Computed values

Compound	Space group	Case	Theory	Remark	Result	expt.
monoclinic CrPSeS3	C2/m, #12	at a temperature of 300 K	r2SCAN+rVV10	-	median heat-carrier speed in the most thermally conductive direction 2.7 km s⁻¹; median τ of heat-carrying phonons along the κ_max direction 26 ps	-
Ag6Mo10O33	P-1	interstitial Ag, in equilibrium with the phases into which the crystal would decompose	r2SCAN with HSE06 band edges	further charges may be stable	energy of defect formation with the Fermi level at the gap centre 0.11 eV	-
monoclinic FePuF5	C2/c, #15	-	r2SCAN+U shifted to the HSE06 gap	-	long-wavelength refractive index 1.51; high-frequency relative permittivity 2.28; index of refraction n for 589 nm light 1.52; birefringence Δn at long wavelengths 0.028; birefringence (λ = 589 nm) 0.030; Abbe number 61	-
zinc blende GeSi	-	Mg dopant on a Ge site	r2SCAN with HSE06 band edges	-	zero-phonon transition energy for electron capture by the q = 0 defect 0.71 eV; lattice relaxation energy for electron capture by the 0 charge state 0.09 eV; mean phonon energy Eph for capture of an electron by the 0 charge state 37 meV; lower bound on the HR factor for electron capture at charge 0 2.5; classical barrier for nonradiative electron capture in the 0 charge state 0.99 eV; PL peak position for radiative electron capture by the 0 charge state 0.61 eV	-
tetragonal Li2HgPbO4	I-42m, #121	-	DFT-PBEsol	doubtful: the gap is so narrow that the bands may be inverted	CBM effective mass 0.16 m0	-
BaIn2Sb2	P63/mmc	-	r2SCAN+rVV10	-	absorptive part of the interband relative permittivity at 0.5 eV 1.6; absorptive part of the interband relative permittivity at 0.75 eV 1.6; absorptive part of the interband relative permittivity at 1 eV 1.8; absorptive part of the interband relative permittivity at 1.25 eV 2.6; absorptive part of the interband relative permittivity at 1.5 eV 3.9; absorptive part of the interband relative permittivity at 2 eV 12	-
monolayer PtSe2 on AuIn2(111)	-	-	r2SCAN+rVV10 with HSE06 band edges	this method failed a lab check: a barrier's change between two contacts, against spectra	n-SBH 0.788 eV; p-SBH 0.953 eV	-
filled skutterudite LaRu4P12	-	-	vdW-DF3-opt2	-	G_iso 103 GPa; Young's modulus of a randomly oriented polycrystal 256 GPa; ν_iso 0.246; elastic constant C11 303 GPa; elastic constant C12 100 GPa; elastic constant C13 100 GPa	-
monoclinic TlErP2Se6	P21, #4	-	r2SCAN+rVV10	-	average on-site IFC (Tl) 27 N/m; average on-site IFC (Er) 101 N/m; average on-site IFC (P) 297 N/m; average on-site IFC (Se) 120 N/m	-
YBiS2Se	P2/m	-	r2SCAN+D3(BJ)	-	CBM effective mass 0.33 m0	-
BiGa2O2(AsO4)	C2/c	electrons	HSE06 + spin-orbit coupling	-	Seebeck coefficient (1e+18 cm⁻³ doping, 600 K) -522 uV/K; Seebeck coefficient (1e+19 cm⁻³ doping, 600 K) -326 uV/K; Seebeck coefficient (1e+20 cm⁻³ doping, 600 K) -146 uV/K; Seebeck coefficient (1e+21 cm⁻³ doping, 600 K) -35 uV/K	-
triclinic Rb2AuInI6	P1, #1	-	r2SCAN+rVV10	-	theoretical Eg^dir 2.20 eV; theoretical band gap with SOC 1.81 eV	-
film of V3Ir on Ge (111)	-	-	r2SCAN with HSE06 band edges	this method failed its lab check	n-SBH 0.59 eV; p-SBH 0.07 eV	-
orthorhombic W3FeB3	Cmcm, #63	-	DFT-r2SCAN	-	B–B nearest-neighbor distance 1.87 Å; shortest Fe–B distance 2.09 Å; shortest W–B distance 2.31 Å	-
hexagonal InAlS3	P61, #169	-	DFT-r2SCAN	-	E_form -1.02 eV per atom	-
hexagonal DyCuSn	P63mc, #186	holes	DFT-HSE06	-	maximum PF/τ at 300 K 0.055 ×10¹⁰ W/(m K² s); maximum PF/τ at 600 K 0.25 ×10¹⁰ W/(m K² s); maximum PF/τ at 900 K 0.48 ×10¹⁰ W/(m K² s)	-
monoclinic InAl2P3	Cc, #9	-	phonons at Γ and the response to a field (r2SCAN)	-	static dielectric constant used in AMSET 10.5; effective PO phonon energy ħω_PO 49 meV	-
rhombohedral La3Ir7Ga2	R-3m, #166	-	DFT-r2SCAN	-	ħω_p (intraband, unscreened) 2.08 eV; lowest bulk plasmon energy 12.96 eV; negative of the ratio of the real to the imaginary part of the permittivity at 633 nm 0.25; solar absorptance of an opaque sample 37 %; visible light transmittance of a 10 nm film 18 %; width of the hyperbolic frequency range 0.00 eV	-
MnTiF6	Fm-3m	-	PET-OMat-S (machine-learned potential)	-	volume per atom 16.2 Å3/atom	-
monoclinic RuIrS4	P21/c, #14	-	DFT-r2SCAN	-	d ln μ/d ln V of the magnetic moment μ 4.60; hydrostatic bulk modulus 179 GPa	-
Sr3Pd7Ga2	R-3m	-	DFT-r2SCAN	-	absorptive part of the interband relative permittivity at 0.5 eV 68; absorptive part of the interband relative permittivity at 0.75 eV 49; absorptive part of the interband relative permittivity at 1 eV 32; absorptive part of the interband relative permittivity at 1.25 eV 23; absorptive part of the interband relative permittivity at 1.5 eV 20; absorptive part of the interband relative permittivity at 2 eV 18	-
monolayer TiS3/PtTe interface	-	-	r2SCAN+rVV10	-	rigid work of separation 0.369 J m⁻²; monolayer–substrate separation 3.237 Å; contact work function 4.781 eV; ΔE_vac on adding the sheet 0.281 eV	-
orthorhombic Ca2MgBiSb	Cmc21, #36	at a temperature of 300 K	r2SCAN+rVV10	-	a-axis κph within one 100 nm crystallite 1.1 W/(m K); κL along b in a single 100 nm grain 0.68 W/(m K); intragranular κ_lat along the c axis (grain size 100 nm) 0.65 W/(m K)	-
tetragonal Sc3ZrSn2	P-4m2, #115	-	PET-MAD-S 1.6 (machine-learned potential)	-	minimum optical phonon frequency ω_min at the Γ point (imaginary modes negative) 88.85 cm⁻¹	-
amorphous SiO2/largely crystalline HfO2 stack with an Sm–Ti oxide layer, 50% Sm and 50% Ti	-	-	DFT-r2SCAN	a learned potential made the glass	threshold-voltage change (ΔVTH) -0.202 V; Δt (thickness added to the stack) 2.616 Å; excess energy per cation over the crystalline oxide -0.127 eV	-
orthorhombic ZrGeTe4	Cmc21, #36	-	BEEF-vdW	-	volume per atom 32.2 Å3/atom	volume = 29.04 Å³/atom (150 K, diffraction)
CdZn4SSe4	I-4m2	(100) surface, 4.0 Å film	HSE12	doubtful: it includes the strain energy of another functional's geometry	surface energy σ 0.29 J m⁻²	-
trigonal Sb2S	P-3m1, #164	-	rev-vdW-DF2	-	volume per atom 27.3 Å3/atom	-
film of PtCoO2 (01-12) on YInO3 (11-20)	-	-	r2SCAN+rVV10	this method failed a lab check: work of separation	interface separation energy 1.17 J m⁻²	-
Ba2Sb2Te	I4/mmm	-	DFT-HSE06	-	theoretical band gap with SOC 0.00 eV	-
KAg2IrF8	P2/m	-	DFT-r2SCAN	-	K 3p orbital occupancy per atom 6.0; band center ε_3p − EF of occupied K states -11.29 eV; Ag 4d orbital occupancy per atom 9.7; band center ε_4d − EF of occupied Ag states -1.97 eV; Ir 5d orbital occupancy per atom 6.4; band center ε_5d − EF of occupied Ir states -3.56 eV	-
tetragonal KMgBi	P4/nmm, #129	-	DFT-r2SCAN	-	κ_lat along the a axis at 300 K from the phonon Boltzmann equation in r2SCAN 3.70 W/(m K); b-axis κl at T = 300 K obtained by solving the BTE with the r²SCAN functional 3.70 W/(m K); c-axis lattice thermal conductivity at 300 K from the Boltzmann transport equation with r2SCAN 1.01 W/(m K); phonon mean free path at 50% cumulative lattice thermal conductivity at 300 K (BTE, r2SCAN) 31.9 nm; Tr(κL)/3 of the isotopically pure material at 300 K (BTE, r2SCAN functional) 2.84 W/(m K); proportion of the scattering of heat-conducting phonons due to four-phonon processes at 300 K with the r²SCAN meta-GGA 9.9 %	thermal conductivity = 3.4 W/(m K) (single crystal, in the basal plane, 300 K, steady-state heater and sink), thermal conductivity = 0.929 W/(m K) (single crystal, along c, 300 K, steady-state heater and sink)